| Compound | Space group | Theory | Result | experiment |
|---|---|---|---|---|
| UPu$_{2}$N$_{4}$ | Pbam | r²SCAN | energy above hull 0.0 meV/atom; cohesive energy 6.05 eV/atom; states at Fermi level 0.78 per eV per atom; unenhanced Sommerfeld coefficient 12.88 mJ/(mol K²); density 12.57 g/cm³; formation energy with spin-orbit coupling -1.649 eV/atom | - |
| RhInSn | I4/mmm | r²SCAN | energy above hull 48 meV/atom; cohesive energy 4.12 eV/atom; states at Fermi level 0.53 per eV per atom; unenhanced Sommerfeld coefficient 3.72 mJ/(mol K²); density 8.82 g/cm³; formation energy with spin-orbit coupling -0.414 eV/atom | - |
| HfCuAl | P-6m2 | r²SCAN | energy above hull 58 meV/atom; cohesive energy 5.00 eV/atom; states at Fermi level 0.47 per eV per atom; unenhanced Sommerfeld coefficient 3.30 mJ/(mol K²); density 9.14 g/cm³; formation energy with spin-orbit coupling -0.382 eV/atom | - |
| Mn3As | Cmcm | r²SCAN | energy above hull 0.0 meV/atom; cohesive energy 3.41 eV/atom; states at Fermi level 0.57 per eV per atom; unenhanced Sommerfeld coefficient 5.36 mJ/(mol K²); density 6.51 g/cm³ | - |
| Y$_{3}$C$_{2}$Bi | P6$_{3}$/mmc | r²SCAN | energy above hull 100 meV/atom; cohesive energy 5.56 eV/atom; states at Fermi level 0.61 per eV per atom; unenhanced Sommerfeld coefficient 8.58 mJ/(mol K²); density 6.57 g/cm³; formation energy with spin-orbit coupling -0.584 eV/atom | - |
| Bi5In2O12 | C2/m | r²SCAN | energy above hull 85 meV/atom; cohesive energy 3.92 eV/atom; states at Fermi level 0.22 per eV per atom; unenhanced Sommerfeld coefficient 9.7 mJ/(mol K²); density 8.86 g/cm³; formation energy with spin-orbit coupling -1.145 eV/atom | - |
| Y$_{2}$Fe$_{2}$Si$_{2}$C | C2/m | r²SCAN | energy above hull 0.0 meV/atom; cohesive energy 5.55 eV/atom; states at Fermi level 0.33 per eV per atom; unenhanced Sommerfeld coefficient 5.39 mJ/(mol K²); density 5.41 g/cm³ | Sommerfeld coefficient = 16.31 mJ/(mol K²) (from 2 to 17 K, from the heat capacity) |
| V2RuPt | C2/m | r²SCAN | energy above hull 39 meV/atom; cohesive energy 5.79 eV/atom; states at Fermi level 0.39 per eV per atom; unenhanced Sommerfeld coefficient 3.64 mJ/(mol K²); density 12.05 g/cm³; formation energy with spin-orbit coupling -0.464 eV/atom | - |
| Sc3Mg2Hf | P4/mmm | r²SCAN | energy above hull 12 meV/atom; cohesive energy 3.66 eV/atom; states at Fermi level 0.78 per eV per atom; unenhanced Sommerfeld coefficient 11.04 mJ/(mol K²); density 4.28 g/cm³; formation energy with spin-orbit coupling -0.019 eV/atom | - |
| La$_{2}$AgSn$_{8}$ | P4/mmm | r²SCAN | energy above hull 98 meV/atom; cohesive energy 3.67 eV/atom; states at Fermi level 0.48 per eV per atom; unenhanced Sommerfeld coefficient 12.5 mJ/(mol K²); density 7.35 g/cm³; formation energy with spin-orbit coupling -0.317 eV/atom | - |
| Co5ZnGe3 | P63/mcm | r²SCAN | energy above hull 103 meV/atom; cohesive energy 4.06 eV/atom; states at Fermi level 0.44 per eV per atom; unenhanced Sommerfeld coefficient 9.27 mJ/(mol K²); density 9.05 g/cm³ | - |
| Co$_{3}$Ir$_{2}$ | C2/m | r²SCAN | energy above hull 68 meV/atom; cohesive energy 5.62 eV/atom; states at Fermi level 1.07 per eV per atom; unenhanced Sommerfeld coefficient 12.60 mJ/(mol K²); density 14.92 g/cm³; formation energy with spin-orbit coupling 0.061 eV/atom | - |
| Sc$_{12}$MgCo$_{5}$ | Immm | r²SCAN | energy above hull 48 meV/atom; cohesive energy 4.23 eV/atom; states at Fermi level 0.82 per eV per atom; unenhanced Sommerfeld coefficient 34.7 mJ/(mol K²); density 4.01 g/cm³ | - |
| MnAu$_{8}$ | I4/mmm | r²SCAN | energy above hull 11 meV/atom; cohesive energy 3.50 eV/atom; states at Fermi level 0.33 per eV per atom; unenhanced Sommerfeld coefficient 7.11 mJ/(mol K²); density 17.37 g/cm³; formation energy with spin-orbit coupling -0.103 eV/atom | - |
| Th$_{2}$Co$_{2}$Au | Cmmm | r²SCAN | energy above hull 16 meV/atom; cohesive energy 5.29 eV/atom; states at Fermi level 0.88 per eV per atom; unenhanced Sommerfeld coefficient 10.40 mJ/(mol K²); density 12.85 g/cm³; formation energy with spin-orbit coupling -0.361 eV/atom | - |
| Tl$_{3}$NpTe$_{4}$ | Cmmm | r2SCAN+rVV10 | energy above hull 73 meV/atom; cohesive energy 3.34 eV/atom; states at Fermi level 0.45 per eV per atom; unenhanced Sommerfeld coefficient 8.48 mJ/(mol K²); density 8.22 g/cm³; formation energy with spin-orbit coupling -0.544 eV/atom | - |
| Mg8RhIn5 | I-4 | r²SCAN | energy above hull 93 meV/atom; cohesive energy 2.35 eV/atom; states at Fermi level 0.34 per eV per atom; unenhanced Sommerfeld coefficient 11.2 mJ/(mol K²); density 4.54 g/cm³ | - |
| Ta$_{2}$VW | Fm-3m | r²SCAN | energy above hull 52 meV/atom; cohesive energy 7.21 eV/atom; states at Fermi level 0.72 per eV per atom; unenhanced Sommerfeld coefficient 6.76 mJ/(mol K²); density 14.92 g/cm³; formation energy with spin-orbit coupling -0.073 eV/atom | - |
| LuAg$_{4}$ | I4/m | r²SCAN | energy above hull 0.0 meV/atom; cohesive energy 3.36 eV/atom; states at Fermi level 0.32 per eV per atom; unenhanced Sommerfeld coefficient 3.75 mJ/(mol K²); density 10.82 g/cm³ | - |
| Ca$_{2}$MgPt$_{3}$Al$_{4}$ | P-4m2 | r²SCAN | energy above hull 82 meV/atom; cohesive energy 4.61 eV/atom; states at Fermi level 0.48 per eV per atom; unenhanced Sommerfeld coefficient 11.3 mJ/(mol K²); density 6.87 g/cm³; formation energy with spin-orbit coupling -0.865 eV/atom | - |
| YW2Si2 | I4/mmm | r²SCAN | energy above hull 89 meV/atom; cohesive energy 6.28 eV/atom; states at Fermi level 0.67 per eV per atom; unenhanced Sommerfeld coefficient 7.90 mJ/(mol K²); density 9.72 g/cm³; formation energy with spin-orbit coupling -0.394 eV/atom | - |
| FeCoP | Pnma | r²SCAN | energy above hull 0.0 meV/atom; cohesive energy 4.69 eV/atom; states at Fermi level 0.25 per eV per atom; unenhanced Sommerfeld coefficient 1.77 mJ/(mol K²); density 7.50 g/cm³ | - |
| La$_{2}$Ni$_{3}$RuGa$_{4}$ | P-4m2 | r²SCAN | energy above hull 1 meV/atom; cohesive energy 4.51 eV/atom; states at Fermi level 0.54 per eV per atom; unenhanced Sommerfeld coefficient 12.8 mJ/(mol K²); density 7.85 g/cm³ | - |
| SrZn$_{2}$AlGe | I4mm | r²SCAN | energy above hull 39 meV/atom; cohesive energy 2.83 eV/atom; states at Fermi level 0.23 per eV per atom; unenhanced Sommerfeld coefficient 2.75 mJ/(mol K²); density 5.19 g/cm³ | - |
| LaC | C2/m | r2SCAN+rVV10 | energy above hull 7 meV/atom; cohesive energy 6.25 eV/atom; states at Fermi level 0.52 per eV per atom; unenhanced Sommerfeld coefficient 2.46 mJ/(mol K²); density 5.06 g/cm³ | - |
| Y3Zn9Si2 | Immm | r²SCAN | energy above hull 105 meV/atom; cohesive energy 2.88 eV/atom; states at Fermi level 0.31 per eV per atom; unenhanced Sommerfeld coefficient 10.2 mJ/(mol K²); density 6.24 g/cm³ | - |
| TiW | P2$_{1}$/m | r²SCAN | energy above hull 48 meV/atom; cohesive energy 6.33 eV/atom; states at Fermi level 0.95 per eV per atom; unenhanced Sommerfeld coefficient 4.48 mJ/(mol K²); density 11.94 g/cm³; formation energy with spin-orbit coupling 0.005 eV/atom | - |
| ZrMnGe | Pnma | r²SCAN | energy above hull 6 meV/atom; cohesive energy 4.97 eV/atom; states at Fermi level 0.26 per eV per atom; unenhanced Sommerfeld coefficient 1.83 mJ/(mol K²); density 7.10 g/cm³ | - |
| Y$_{5}$RhIn$_{2}$ | Pbam | r²SCAN | energy above hull 36 meV/atom; cohesive energy 4.45 eV/atom; states at Fermi level 0.67 per eV per atom; unenhanced Sommerfeld coefficient 12.56 mJ/(mol K²); density 5.92 g/cm³ | - |
| LaPd2SbAs | P4/nmm | r²SCAN | energy above hull 0.0 meV/atom; cohesive energy 4.52 eV/atom; states at Fermi level 0.32 per eV per atom; unenhanced Sommerfeld coefficient 3.70 mJ/(mol K²); density 8.53 g/cm³; formation energy with spin-orbit coupling -1.008 eV/atom | - |
| CuAl$_{3}$ | Pnma | r²SCAN | energy above hull 75 meV/atom; cohesive energy 3.75 eV/atom; states at Fermi level 0.30 per eV per atom; unenhanced Sommerfeld coefficient 2.84 mJ/(mol K²); density 3.96 g/cm³ | - |
| ScCoIn$_{5}$ | P4/mmm | r²SCAN | energy above hull 2 meV/atom; cohesive energy 3.20 eV/atom; states at Fermi level 0.36 per eV per atom; unenhanced Sommerfeld coefficient 5.95 mJ/(mol K²); density 7.68 g/cm³ | - |